DFT results

Formula  Symmetry  System  Method  Remark  Volume [A^3/atom]  observed
Ba-Mg-Tl compound BaMg6Tl2  P4/mmm, tetragonal  -  DFT-r2SCAN  -  27.0  -
Y3CmV4O16  C222, orthorhombic  -  DFT-r2SCAN  -  13.5  -
calcium hexafluorotitanate  C2/m, monoclinic  -  mBEEF  -  17.8  CaTiF6 (R-3m): volume 16.99 Å³/atom (diffraction)
cesium tetraazidopalladate(II)  P21/c, monoclinic  -  DFT-r2SCAN  -  18.6  -
RhPt2Zn  Cmmm  -3% biaxial strain in the (001) plane  PET-OMat-S (machine-learned potential)  -  14.3  -
nickel manganese sulfide Ni3Mn3S8  R-3m, rhombohedral  -  DFT-r2SCAN  -  16.1  -
HoTi2Al  Cmcm  -  DFT-r2SCAN  -  21.0  -
ordered In0.8Ga0.2P0.4Sb0.6  R3m, rhombohedral  (0001) in-plane biaxial strain of +2.4%  DFT-HSE06  -  31.0  -
Fe2Ga2Ge  C2/m  -  DFT-PBEsol  not the ground state  13.7  -
barium oxalate  P-1, triclinic  -  DFT-r2SCAN  -  13.7  -
Sr-Ca-Ni compound SrCa3Ni  Pmn21, orthorhombic  -  r²SCAN+rVV10  -  36.6  -
YLaCN2O2  P3m1, trigonal  15 GPa  SevenNet-l3i5 (machine-learned potential)  -  13.9  -
Sr6N3H2Br  P-3m1  -  DFT-r2SCAN  -  21.4  -
Al3Co3NbTa2Li3  Imm2, orthorhombic  -  r²SCAN+rVV10  -  12.8  -
chromium monogermanide  P213, cubic  (001) in-plane biaxial strain of +0.5%  DFT-PBEsol  -  13.1  -
Sc2C3N6  R-3c  at 5 GPa  DFT-PBEsol  -  12.5  -